First-principles data

Compound; Symmetry; Case; Functional; Remark; Result; experiment
Cd2Au4Ca; No. 139; -; r²SCAN; metallic, and in good metals electrons carry most of the heat; "Wiedemann–Franz electronic thermal conductivity at 300 K 54 W/m·K; Pugh ratio (K/G) 3.68; P-wave velocity VP 3.24 km s⁻¹; shear sound velocity 1.45 km s⁻¹; mean sound speed 1.63 km s⁻¹; Debye temp. 178 K; minimum lattice thermal conductivity 0.46 W/m·K"; -
Mn3MgCuO8; No. 12; -; r²SCAN+U shifted to the HSE06 gap; -; "zero-frequency electronic refractive index 2.18; electronic part of the relative permittivity (εel) 4.74; refractive index n (λ = 589 nm) 2.26; static electronic birefringence 0.199; refractive-index anisotropy at 589 nm 0.216; Abbe number 19"; -
Sn5SiGe6; P3m1; -3% biaxial strain in the (0001) plane; GGA-PBEsol; -; atomic volume 26 Å^3/atom; -
magnesium orthovanadate; No. 64; -; r²SCAN; -; "lowest optical phonon frequency at Γ (imaginary shown as negative) 143.8 1/cm; ε∞ (isotropic average) 3.559; directionally averaged long-wavelength refractive index 1.887"; -
Ru2TiP3; No. 12; -; r²SCAN+rVV10; -; ΔHf -0.7 eV per atom; -
TiLu2O5; No. 62; at 300 K; r²SCAN; -; "median phonon mean free path for heat conduction 69 nm; median speed of heat-carrying phonons 2.8 km s⁻¹; thermal-conductivity-weighted median phonon lifetime 23 ps"; -
cubic RbF (100)/cubic NaCl (100); -; -; r²SCAN+rVV10 with HSE06 band edges; -; "valence band offset (RbF relative to NaCl) -1.56 eV; conduction band offset (RbF relative to NaCl) -0.501 eV"; -
copper(I) tetrathiomolybdate; No. 111; Ta_Mo defect; r²SCAN+rVV10 with HSE06 band edges; -; "(0/-1) level relative to the valence band maximum 0.76 eV; (0/-1) level's depth below the conduction band minimum 1.07 eV"; -
ordered Mg0.25Hg0.75S; No. 215; Hg_S defect, in the growth that favours it most; r²SCAN+rVV10 with HSE06 band edges; -; formation energy for EF in the middle of the band gap 0.58 eV; -
elpasolite cesium sodium yttrium chloride; -; -; WC; -; atomic volume 30 Å^3/atom; volume 30.97 Å³/atom (diffraction)
YNiRh2B; P4/mmm; -; r²SCAN; -; atomic volume 14 Å^3/atom; -
Mg2HfVO6; P1; -; r²SCAN+U; -; "distance between the nearest vanadium and oxygen atoms 1.78 angstrom; distance between the nearest hafnium and oxygen atoms 1.99 angstrom; distance between the nearest magnesium and oxygen atoms 2.00 angstrom"; -
Cd2Mg2TeSe3; No. 5; -; HSE; -; calculated bandgap energy 2.4 eV; -
Ti2P; No. 189; -; r²SCAN; -; D(EF) 0.90 per eV per atom; -
TiSi2O6; C2/c; interstitial H; HSE; -; "(+1/0) level relative to the valence band maximum 3.86 eV; (+1/0) level's depth below the conduction band minimum 1.35 eV"; -
ThNa2As2; No. 164; -; PBEsol+SOC; -; atomic volume 26 Å^3/atom; -
GaCa2AgSe4; No. 121; -; AM05; -; calculated smallest valence-to-conduction band gap at the same k-point 1.631 eV; -
Bi12SbO20; No. 197; -; r²SCAN; -; D(EF) 0.25 per eV per atom; -
(010)-oriented Hf2N2O surface; No. 11; 5.1 Å film; HISS; doubtful: it includes the strain energy of another functional's geometry; surface formation energy 2.3 J/m²; -
NbTi2Se3Te3; No. 156; -; LDA; -; mean density of states in a window of roughly ±0.2 eV centred on EF 0.605 states/eV per atom; -
MgCu2SiTeSe3; No. 8; V_Si defect; HSE; -; "(+2/+1) level relative to the valence band maximum 0.54 eV; (+2/+1) level's depth below the conduction band minimum 1.24 eV; (-1/-2) level relative to the valence band maximum 0.92 eV; (-1/-2) level's depth below the conduction band minimum 0.86 eV; (-2/-3) level relative to the valence band maximum 1.51 eV; (-2/-3) level's depth below the conduction band minimum 0.27 eV"; -
FrAgF6; R-3m; -; HSE; -; calculated bandgap energy 3.5 eV; -
ordered UGa1.5Al0.5; No. 194; -; r²SCAN; -; D(EF) 0.42 per eV per atom; -
Sr2YSbO6; P21/c; at 300 K; r²SCAN; -; "size of cubic forces relative to harmonic forces in per cent for classical thermal motion 14; Γ_4ph as a percentage of Γ_total for heat-carrying phonons 10; percentage contribution of tunneling to thermal conductivity 12"; -